Within r2SCAN, ZrNbAg (space group P4/nmm) is found to have a states at the Fermi level of 0.83 per eV per atom.
Within r2SCAN+rVV10, Sr2SnS4 (space group Ama2) (remark: without LO-TO splitting) is found to have a top optical phonon of 366 cm-1.
Within r2SCAN, MnFeIr6 (space group P4/mmm) is found to have a volume of 13.9 Å³/atom.
Within r2SCAN, Bi6TeO12 (space group R-3) (remark: without LO-TO splitting) is found to have a top optical phonon of 706 cm-1.
Within HSE06, calcium silicon nitride (space group Pna21) is found to have a calculated least direct gap of 4.89 eV and a calculated band gap with spin-orbit coupling of 4.81 eV. Experimentally, CaSiN2 (Pbca) has an optical gap of 4.5 eV (at an unstated temperature, by diffuse reflectance). Experimentally, CaSiN2 (orthorhombic, Pbca) has an optical gap of 4.16 eV (powder, diffuse reflection spectrum).
Within r2SCAN, Heusler Rh2MnPb is found to have an electrons per atom (filled shells, Rh 4d) of 8.5, a band centre from the Fermi level (filled shells, Rh 4d) of -2.71 eV, an electrons per atom (filled shells, Mn 3d) of 5.5, a band centre from the Fermi level (filled shells, Mn 3d) of -3.16 eV, an electrons per atom (filled shells, Pb 6s) of 1.5 and a band centre from the Fermi level (filled shells, Pb 6s) of -10.08 eV.
Mg2Cu7Al12 (space group P-6) was studied in r2SCAN, where its permittivity at 633 nm (ε1) equals -19 and its permittivity at 633 nm (ε2) equals 30.
AgBi2TeS3 (space group R-3m) was studied in r2SCAN+rVV10, where its electrons per atom (filled shells, Ag 4d) equals 9.8, its band centre from the Fermi level (filled shells, Ag 4d) equals -3.58 eV, its electrons per atom (filled shells, Bi 6s) equals 1.9, its band centre from the Fermi level (filled shells, Bi 6s) equals -10.30 eV, its electrons per atom (filled shells, Bi 6p) equals 2.3 and its electrons per atom (filled shells, Te 5s) equals 1.9.
LaIrSi (space group P213) was studied in r2SCAN, where its field gradient's asymmetry (La) equals 0.00, its field gradient Vzz (Si) equals 4.68 ×10²¹ V/m² and its field gradient's asymmetry (Si) equals 0.00.
GaCrS3 (space group C2/c) (at T = 600 K) was studied in r2SCAN, where its lattice thermal conductivity within one 100 nm grain (a) equals 1.5 W/(m K), its lattice thermal conductivity within one 100 nm grain (b) equals 1.9 W/(m K) and its lattice thermal conductivity within one 100 nm grain (c) equals 2.5 W/(m K).
Within r2SCAN, Na3PbF7 (space group Cm) is found to have an electron density of states mass of 0.89 m_e, an effective density of conduction states at 300 K of 2.1e+19 per cm³, a distance to the next conduction band of 4.89 eV, a hole mass of 4.6 m_e, a hole density of states mass of 6.0 m_e and an effective density of valence states at 300 K of 3.7e+20 per cm³.
A H interstitial defect (H_i) in Ag2ZnIn2S5 (space group Cm) (defect formation energy minimized over growth conditions) was studied in r2SCAN with HSE06 band edges, where its formation energy with Fermi level at valence band top (charge +1) equals 0.32 eV, its formation energy with Fermi level at valence band top (charge 0) equals 1.54 eV and its formation energy with Fermi level at valence band top (charge -1) equals 2.87 eV.